{"compound": "Tl2LaPuSe4", "space_group": "P2/m", "method": "HSE06", "calculated smallest direct gap [eV]": 2.21}
{"compound": "Rb2Al2P2O", "space_group": "C2/m", "method": "HSE06", "calculated energy gap [eV]": 2.88}
{"compound": "(101) LaOs2Si2 surface", "space_group": "I4/mmm", "system": "half a layer of La termination above Os", "method": "r2SCAN", "outward displacement of the outermost La atoms relative to the slab centre [angstrom]": -0.24}
{"compound": "LiBeTiF7", "space_group": "R3", "method": "r2SCAN", "B0 [GPa]": 14}
{"compound": "BIT", "space_group": "Pc", "system": "O monovacancy, Wyckoff position 2a at (0.57, 0.46, 0.67), chemical potentials most favourable to the defect", "method": "r2SCAN with HSE06 band edges", "remark": "further charges may be stable", "ΔEf(q = +2) with the Fermi energy at the VBM [eV]": -3.27, "ΔEf(q = +1) with the Fermi energy at the VBM [eV]": -0.10, "ΔEf(q = 0) with the Fermi energy at the VBM [eV]": 2.65}
{"compound": "Li5MnI8", "space_group": "Cmmm", "method": "r2SCAN+U+rVV10", "mean atomic volume [Å³ per atom]": 29.4}
{"compound": "In0.375Ga0.625As0.875Sb0.125/GaSb0.4375As0.5625 heterojunction, (001) orientation, at the in-plane lattice constant of InP", "method": "HSE06 + SOC", "electron barrier from In0.375Ga0.625As0.875Sb0.125 into GaSb0.4375As0.5625 [eV]": 0.366, "hole barrier from In0.375Ga0.625As0.875Sb0.125 into GaSb0.4375As0.5625 [eV]": -0.177, "calculated Eg(In0.375Ga0.625As0.875Sb0.125) [eV]": 0.502, "calculated Eg(GaAs0.5625Sb0.4375) [eV]": 0.690}
{"compound": "In5Te", "space_group": "Cm", "method": "r2SCAN+rVV10", "net magnetization [μB per atom]": 0.00}
{"compound": "orthorhombic IrGe(011)/half-Heusler TaRuSb(110)", "method": "r2SCAN+rVV10", "minimum interfacial distance [angstrom]": 2.46, "interface dipole potential step ΔV [eV]": 0.791}
{"compound": "ordered Mg0.8Zn0.2Pt3", "space_group": "P4/mmm", "method": "r2SCAN", "B0 [GPa]": 211}
{"compound": "Er2Co3Ga9", "space_group": "Cmcm", "method": "r2SCAN", "density of states at the Fermi level [per eV per atom]": 0.35}
{"compound": "melt-quenched amorphous Si–B–H (39 at.% Si, 45 at.% B and 16 at.% H, 1.946 g/cc)", "method": "r2SCAN+rVV10", "remark": "a learned potential made the glass", "Cahill–Pohl κ_min at 300 K [W/(m·K)]": 1.3, "high-temperature minimum thermal conductivity (Cahill model) [W/(m·K)]": 1.6, "longitudinal acoustic (LA) sound velocity vLA [km/s]": 7.55, "shear-wave velocity VS [km/s]": 4.48}
{"compound": "Ge0.90625Si0.09375/Ge heterojunction, (001) orientation, at the in-plane lattice constant of Ge", "method": "HSE06 + SOC", "electron barrier from Ge0.90625Si0.09375 into Ge [eV]": -0.000428, "hole barrier from Ge0.90625Si0.09375 into Ge [eV]": -0.0603, "calculated Eg(Si0.09375Ge0.90625) [eV]": 0.776, "calculated Eg(Ge) [eV]": 0.716}
{"compound": "FeC3O3Se", "space_group": "P-1", "method": "r2SCAN+rVV10", "mean atomic volume [Å³ per atom]": 16.4, "expt.": "volume = 17.62 Å³/atom (diffraction)"}
{"compound": "Sc4SbTe3", "space_group": "P63/mmc", "method": "r2SCAN+D4", "ρ_calc [g cm⁻³]": 5.60, "signed distance to the hull of all other phases (positive above) [meV/atom]": -3, "density of states at the Fermi level [per eV per atom]": 0.49}
{"compound": "Ba2BiTaO6", "space_group": "R-3", "system": "-1.6% uniaxial strain along [11-20]", "method": "HSE06@PBE", "remark": "doubtful: the cells may differ in a second way, such as a distortion that only some of them made, so their differences needn't come from the stated change", "calculated direct band gap [eV]": 3.606, "expt.": "Ba2BiTaO6 (R-3): band gap = 3.2 eV (film, 40 nm, optical absorption)"}